DFT results

We ran r2SCAN on Y5NiSe4 (I4/m) (+0.8% biaxial strain in the (001) plane) and found that its volume is 24 Å³/atom.

When cubic Ga16 Rh7 Zr6 (Fm-3m, #225) is calculated with r2SCAN, the volume is 16 Å³/atom.

When unstrained BeO (P42/mnm) is measured, the volume is 6.97 Å³/atom (diffraction). When beta-beryllium oxide (under biaxial strain of +3% in the (100) plane) is calculated with Tersoff (force field), the volume is 8 Å³/atom.

When infinite-layer barium cuprate is calculated with PBEsol+D4, the volume is 15 Å³/atom.

When trigonal C3 Hf1 V2 (P-3m1, #164) is calculated with AM05, the volume is 10 Å³/atom.

When tetragonal ordered Hf$_{0.5}$Ti$_{0.5}$NiCuGa (P-4m2, #115) is calculated with r2SCAN, the volume is 13 Å³/atom.

We ran r²SCAN+D4 on rock-salt BaO (Fm-3m) and found that its volume is 21 Å³/atom.

When BeSnP2 (Pna21) is calculated with r2SCAN, the volume is 20 Å³/atom.

We ran optB88-vdW on cubic Ag3 Se4 V1 (P-43m, #215) and found that its volume is 29 Å³/atom.

When monoclinic Au1 Nb1 O8 P2 (C2/m, #12) is calculated with r2SCAN, the volume is 16 Å³/atom.

When BaSrMgMoO6 (F-43m) (at 20 GPa) is calculated with r2SCAN, the volume is 11 Å³/atom.

When orthorhombic ordered MgTe$_{0.25}$Se$_{0.75}$ (Pmn2$_1$, #31) is calculated with r2SCAN, the volume is 28 Å³/atom.